triclinic Pb3P4O13 (P-1, triclinic) / r2SCAN meta-GGA / mean phonon frequency ⟨ω⟩ for Pb atoms 70 cm⁻¹ / mean phonon frequency ⟨ω⟩ for P atoms 626 cm⁻¹ / mean phonon frequency ⟨ω⟩ for O atoms 494 cm⁻¹
triclinic C2H16N2Na4O16P4Zn (P-1, triclinic) / r²SCAN+rVV10 / electron m* at 2° relative to [1−11] 0.54 m_0 / electron m* at 23° relative to [110] 0.56 m_0 / electron m* at 26° relative to [1−1−1] 0.78 m_0
tetragonal praseodymium palladium phosphide (Pr2Pd3P4) (P-4m2, tetragonal) / r2SCAN meta-GGA / volume per atom 19 Å^3/atom
monoclinic C16H12Cl2OS (P21, monoclinic) / r²SCAN+rVV10 / conduction-band effective mass 16.00 m_0
orthorhombic mercury zinc telluride (HgZn3Te4) (Pmn21, orthorhombic), hydrogen interstitial (H_i) / DD-RSH-CAM / charge-state transition level (+/-) referenced to the VBM 1.07 eV / charge-state transition level (+/-) under the CBM 0.98 eV
hexagonal Y2O3 (P-3m1, trigonal) / r²SCAN+D3(BJ) (remark: without LO-TO splitting) / highest Γ-point phonon frequency 509 cm⁻¹ [experimental value: Y2O3 (Ia-3): highest zone-centre phonon = 592 cm⁻¹ (powder, Raman)]
orthorhombic lanthanum nickel silicide (LaNi4Si) (Cmmm, orthorhombic) / r2SCAN meta-GGA / electron-phonon coupling strength 0.35 / share of the total EPC constant due to the three lowest-frequency phonon branches 24 % / superconducting transition temperature 0.11 K / superconducting critical temperature T_c (anisotropic calculation) 0.15 K / McMillan T_c 0.13 K / superconducting transition temperature from the Allen–Dynes formula 0.13 K
amorphous silicon-carbon (67 at.% Si and 33 at.% C, mass density 2.599 g cm⁻³) / r²SCAN+rVV10 (remark: a learned potential made the glass) / minimum thermal conductivity at 300 K (Cahill-Pohl model) 1.4 W/(m K) / high-temperature minimum thermal conductivity (Cahill model) 1.8 W/(m K) / longitudinal acoustic (LA) sound velocity v_LA 8.84 km/s / v_T 5.49 km/s
antimony telluride (0001) [R-3m]/HZO(001) [P21] [ferroelectric hafnia (100)] stack / r²SCAN+rVV10 / interfacial work of separation 0.342 J/m2 / shortest nearest-neighbor distance across the interface 3.21 angstrom / interfacial dipole energy -0.389 eV
rhombohedral Ba-Sr-Ni-Ga compound BaSrNiGa (R3m, rhombohedral) / r²SCAN+rVV10 / reflectivity for light of wavelength 450 nm 51 % / reflectivity for light of wavelength 550 nm 56 % / reflectivity for light of wavelength 633 nm 61 % / reflectivity for light of wavelength 650 nm 61 %
CaThB8 (Cmmm) / r2SCAN meta-GGA / real part of the relative permittivity at 633 nm 3.2 / imaginary part of the relative permittivity at 633 nm 8.7
orthorhombic mercury zinc sulfide (HgZnS2) (Pmc21, orthorhombic) / r2SCAN meta-GGA / average partial charge on mercury by Bader partitioning 0.60 e / average partial charge on zinc by Bader partitioning 0.97 e / average partial charge on sulfur by Bader partitioning -0.79 e
orthorhombic Y2Se2S (Cmcm, orthorhombic) / r²SCAN shifted to the HSE06 gap / theoretical optical absorption onset relative to E_g 1.19 eV / photon energy hν at the 10 per micron onset of direct absorption 2.97 eV / direct absorption coefficient at 589 nm 0.43 per μm / η_max of an ideal 0.5 μm thick solar cell (direct transitions only) 9.2 %
orthorhombic Zn2NCl (Pna21, orthorhombic) / r²SCAN+rVV10 / bulk modulus B 56 GPa
tetragonal Sr-Mg-Ga compound SrMgGa3 (I-4m2, tetragonal) / r2SCAN meta-GGA / bulk modulus B 52 GPa
alpha-quartz-type BeF2, holes / r²SCAN with spin–orbit coupling (remark: The holes are so heavy that they may hop rather than move in bands, which the calculation assumes) / S at carrier concentration 1e+18 cm⁻³ and T = 600 K 902 μV/K / S at carrier concentration 1e+19 cm⁻³ and T = 600 K 704 μV/K / S at carrier concentration 1e+20 cm⁻³ and T = 600 K 506 μV/K / S at carrier concentration 1e+21 cm⁻³ and T = 600 K 307 μV/K
P6/mmm TiB2(10-11) on Ia-3 Tm2O3(110) / r²SCAN+rVV10 (remark: this method failed a lab check: work of separation) / interfacial work of separation 1.52 J/m2
rhombohedral La8Sn3Te4S (R-3m, rhombohedral) / r²SCAN+rVV10 / C_abs/V of a small sphere in water (400–700 nm) 16 μm²/μm³ / C_abs/V of a small sphere in water (700–1350 nm) 6.9 μm²/μm³
trigonal Cd6S3SeTe2 (P3m1, trigonal) / HSE06 hybrid DFT / theoretical lowest direct band-gap energy E_dir 0.729 eV / harmonic mean of the directional hole effective masses 0.315 m_0
hexagonal scandium telluride (ScTe) (P-6m2, hexagonal) / r²SCAN+rVV10 / unscreened Drude plasma frequency ħω_p 2.28 eV / minimum unscreened plasma energy over polarizations 2.20 eV / lowest volume plasmon energy E_p 16.69 eV / interband transition threshold 0.44 eV / solar-weighted absorptance of an optically thick sample 64 % / T_lum (film thickness 10 nm) 41 %
trigonal strontium cadmium arsenide (SrCd2As2) (P-3m1, trigonal) / r²SCAN+rVV10 and r²SCAN / electron–LO-phonon coupling constant α_e 0.244 / stabilisation energy of the electron polaron 5.9 meV / polaron-renormalized electron effective mass 0.075 m_0 / hole Fröhlich coupling constant 0.472 / E_b (hole polaron) 11 meV / effective mass of the hole polaron 0.32 m_0
orthorhombic Gd-Pd-Al compound GdPdAl (Pnma, orthorhombic) / HSE06 hybrid DFT / ΔE_f -0.9 eV per atom
Sc2MgNi3 (P4/mmm) / r2SCAN meta-GGA / minimum magnesium–nickel bond distance d_min 2.68 angstrom / minimum scandium–nickel bond distance d_min 2.68 angstrom
monoclinic calcium iridium silicide (Ca2Ir2Si) (C2/c, monoclinic) / HSE06 with spin–orbit coupling / undoped σ/τ along the least conducting axis at 300 K 43 ×10¹⁸ per Ω m s / undoped σ/τ along the least conducting axis at 600 K 42 ×10¹⁸ per Ω m s / undoped σ/τ along the least conducting axis at 900 K 41 ×10¹⁸ per Ω m s